DFT results

Calculations on Ba3Rh6PtB2 (R-3m, rhombohedral) with DFT-r2SCAN yield a states at Fermi level with spin-orbit coupling of 0.47 per eV per atom.
Calculations on TlHg2UF6 (Fm-3m, cubic) with r2SCAN+U yield a sizes of spin moments (with spin-orbit coupling, U) of 0.82 μB and a net spin moment (with spin-orbit coupling) of 0.94 μB per formula unit.
Calculations on MgZn2S3 (Imm2, orthorhombic) with DFT-HSE06 yield a calculated band gap of 3.71 eV.
Calculations on Be on B's site in BiBO3 (P21/c) with r2SCAN with HSE06 band edges (remark: further charges may be stable) yield a zero phonon line (electron capture at charge 0) of 4.04 eV, a relaxation energy (electron capture at charge 0) of 1.31 eV, a mean phonon energy (electron capture at charge 0) of 57 meV, a lower bound on the Huang Rhys factor (electron capture at charge 0) of 23.0, a classical barrier to nonradiative capture (electron capture at charge 0) of 1.43 eV and an emission peak if radiative (electron capture at charge 0) of 2.73 eV.
With DFT-PBEsol, we obtain for ZrAlGe (Cmcm, orthorhombic) a density of states within about 0.2 eV of the Fermi level of 0.459 states/eV per atom.
With DFT-r2SCAN, we obtain for ZrNbTc2 (P4/mmm, tetragonal) an interband ε2 (0.5 eV) of 10, an interband ε2 (0.75 eV) of 18, an interband ε2 (1 eV) of 25, an interband ε2 (1.25 eV) of 12, an interband ε2 (1.5 eV) of 14 and an interband ε2 (2 eV) of 28.
Calculations on N-site C (CN) in InAl2NP2 (I-4m2, tetragonal) (1/5 substitution) with PBEsol+SOC yield a net spin moment of the cell of 0.966 μB, a largest spin moment on one atom of 0.269 μB and a largest orbital moment on one atom, in size of 0.000 μB.
Calculations on PbGeTeO6 (P-6c2) with MACE-MPA-0 (machine-learned potential) yield a volume of 14.3 Å³ per atom.
Calculations on CdSnAs2 (P-4m2, tetragonal) ((001) plane strained biaxially by +1.2%) with DFT-r2SCAN yield a lowest optical phonon at the zone centre (negative if imaginary) of 46.67 cm⁻¹, a mean lattice thermal conductivity at 300 K of 10.83 W/(m K), a lattice thermal conductivity across the c axis at 300 K of 11.59 W/(m K), a lattice thermal conductivity along the c axis at 300 K of 9.319 W/(m K) and a mean lattice thermal conductivity at 300 K with a single isotope of each element of 11.15 W/(m K). In the lab, unstrained CdSnAs2 (I-42d) shows a thermal conductivity of 4 W/(m K) (298 K) and a thermal conductivity of 7.5 W/(m K) (polycrystal, 300 K).
Calculations on Na4HgP2 (R-3m, rhombohedral) with DFT-HSE06 yield a calculated band gap of 1.64 eV.
Calculations on Ba4InIr3O12 (C2/m, monoclinic) with DFT-r2SCAN yield a density of 8.34 g/cm³.
With r2SCAN with HSE06 band edges, we obtain for the Se vacancy (VSe) in Mg2ZnSe2S (Cmc21, orthorhombic) (at the chemical potential limit most favorable to the defect) a formation energy with Fermi level at valence band top (charge +2) of -1.32 eV, a formation energy with Fermi level at valence band top (charge +1) of 0.86 eV, a formation energy with Fermi level at valence band top (charge 0) of 2.66 eV, a formation energy with Fermi level at valence band top (charge -1) of 6.12 eV and a formation energy with Fermi level at valence band top (charge -2) of 9.96 eV.
Calculations on Sr6SbAs2Br3 (C2/m, monoclinic) with DFT-r2SCAN yield a mean distance from Sb to its 6 nearest neighbours of 3.215 Å and a mean distance from As to its 6 nearest neighbours of 3.078 Å.
With GAM, we obtain for C-site S (S_C) (6-fold site) in Nb2VCN2 (P3m1, trigonal) (1/8 substitution) a density of states within about 0.4 eV of the Fermi level of 0.444 states/eV per atom.
With DFT-r2SCAN, we obtain for La4Pt2Au (I41/amd, tetragonal) an interband ε2 (0.5 eV) of 66, an interband ε2 (0.75 eV) of 50, an interband ε2 (1 eV) of 47, an interband ε2 (1.25 eV) of 35, an interband ε2 (1.5 eV) of 28 and an interband ε2 (2 eV) of 11.
With DFT-r2SCAN, we obtain for Ca3ZnIn12 (P4/mmm, tetragonal) a width of hyperbolic range of 0.00 eV and a mean interband ε2 from 800 to 2500 nm of 78.
Calculations on HgMg3STe3 (P3m1, trigonal) with MACE-MPA-0 (machine-learned potential) yield a shear modulus (Hill average) of 13.42 GPa, a Young's modulus (Hill average) of 35.90 GPa, an elastic constant C11 of 58.69 GPa, an elastic constant C12 of 32.57 GPa, an elastic constant C13 of 24.04 GPa and an elastic constant C33 of 53.82 GPa.
Calculations on Na2ZrSe3 (C2/m, monoclinic) with DFT-r2SCAN yield an electron mass (at 21° from the normal to the bc plane) of 0.62 m_e, an electron mass (along b) of 0.81 m_e and an electron mass (at 21° from c) of 1.3 m_e.
With r2SCAN+rVV10, we obtain for Rb2CeSc2S6 (C2/m, monoclinic) a mean Bader charge (Rb) of 0.82 e, a mean Bader charge (Ce) of 1.96 e, a mean Bader charge (Sc) of 1.88 e and a mean Bader charge (S) of -1.23 e.
With PBEsol+DMFT, we obtain for SrRu2SiP (I4mm) a largest lasting moment of a d shell in the paramagnet of 0.057 μB, a largest instantaneous moment of a d shell of 1.405 μB and a mass enhancement of the quasiparticles of 1.091.
With DFT-HSE06, we obtain for Mo2P4O15 (P21/c, monoclinic) a calculated least direct gap of 3.38 eV.
Calculations on PtSe2 (P-3m1) with OFR2 yield a volume of 21.0 Å³ per atom. Experiment gives it a volume of 20.18 Å³/atom (diffraction).
With r2SCAN+rVV10, we obtain for AgSBr (C2/m, monoclinic) a volume of 23.9 Å³ per atom.
With DFT-r2SCAN, we obtain for the (10-10) surface of KOsF6 (R-3) a surface energy of 0.15 J/m².